First electron affinity
- scandium: 0.18 eV
- titanium: 0.076 eV
- vanadium: 0.53 eV
- chromium: 0.68 eV